DFT results

When NiAs-type baria (BaO) (started as P63/mmc) is calculated with PET-OMAD-S (machine-learned potential), the entropy at 298.15 K is 68.50 J/(mol K). Measurements on BaO (Fm-3m) find a standard entropy of 70.42 J/(mol K) (298 K). When ScInN₂ (I4₁/amd) is calculated with PET-OMAD-S (machine-learned potential), the entropy at 298.15 K is 82.20 J/(mol K). We ran PET-OMAD-S (machine-learned potential) on wurtzite zinc monoselenide (ZnSe) (P6₃mc) and found that its entropy at 298.15 K is 72.78 J/(mol K). Experimentally, ZnSe (F-43m) has a standard entropy of 72.12 J/(mol K) (298 K, from fit to measured heat capacities, calorimetry). We ran PET-OMAD-S (machine-learned potential) on Al₃AsSb₂ (P3m1) and found that its entropy at 298.15 K is 190.74 J/(mol K). We ran PET-OMAD-S (machine-learned potential) on Cu₂Al₃ (P3̄m1) and found that its entropy at 298.15 K is 140.25 J/(mol K). We ran PBEsol on bismuth oxyselenide (Bi2O2Se) (I4/mmm) and found that its entropy at 298.15 K is 170.25 J/(mol K). As measured, it has a standard entropy of 179.9 J/(mol K) (298 K, temperature dependence of measured decomposition pressure). We ran r²SCAN on silver selenogallate (AgGaSe2) (P4₂/m) and found that its entropy at 298.15 K is 170.92 J/(mol K). Experimentally, AgGaSe2 (I-42d) has a standard entropy of 159.6 J/(mol K) (298 K, EMF). We ran PET-OMAD-S (machine-learned potential) on ZrNbCN (P4/mmm) and found that its entropy at 298.15 K is 75.56 J/(mol K).